Computed values

1. cobalt dibromide (CoBr2), sheet, bilayer, one layer rotated by 180°, Br over deeper-lying Br: HSEsol maximum local spin moment 2.635 μ_B
2. hafnon (hafnium(IV) silicate), Nb_Hf, dopant: Nb, 25%: DFT-PBE (remark: doubtful) maximum local spin moment 0.775 μ_B
3. rock salt nickel monoxide: PBE+U (remark: not the ground state; doubtful) maximum local spin moment 1.810 μ_B [experimental value: ordered moment = 2 μB (rock salt, for Ni)]
4. BiTlF4 (P21), v_F⁰ (site 2 of 4), 24-atom simulation cell: DFT-PBE (remark: doubtful) maximum local spin moment 0.413 μ_B
5. Li3FeF6 (P-31m): DFT-PBE maximum local spin moment 3.926 μ_B
6. Ni3MgNa4F12 (Cmmm): PBE+U maximum local spin moment 1.850 μ_B
7. Cr2Mo3B (P4132): DFT-PBE maximum local spin moment 0.000 μ_B
8. V2Sn2S7Se (P3m1): PBE+D3(BJ) maximum local spin moment 1.089 μ_B
9. BaVO3 (Pm-3m): DFT-HSE06 maximum local spin moment 1.153 μ_B
10. In9Ni2Ba (P6/mmm): DFT-PBE maximum local spin moment 0.000 μ_B
11. Mn4La2Mg17 (Cm): DFT-PBE maximum local spin moment 3.290 μ_B
12. Ir7Mn5B3 (P2/m): DFT-PBE maximum local spin moment 3.600 μ_B
13. CuCs2F6 (Fm-3m): TPSS maximum local spin moment 0.495 μ_B
14. pyrophanite (MnTiO3) (R-3), -1.5% biaxial strain in the (0001) plane: PBE+U maximum local spin moment 4.578 μ_B [experimental value: unstrained MnTiO3 (R-3): ordered moment = 4.55 μB (powder, for Mn, 4.2 K, neutron diffraction)]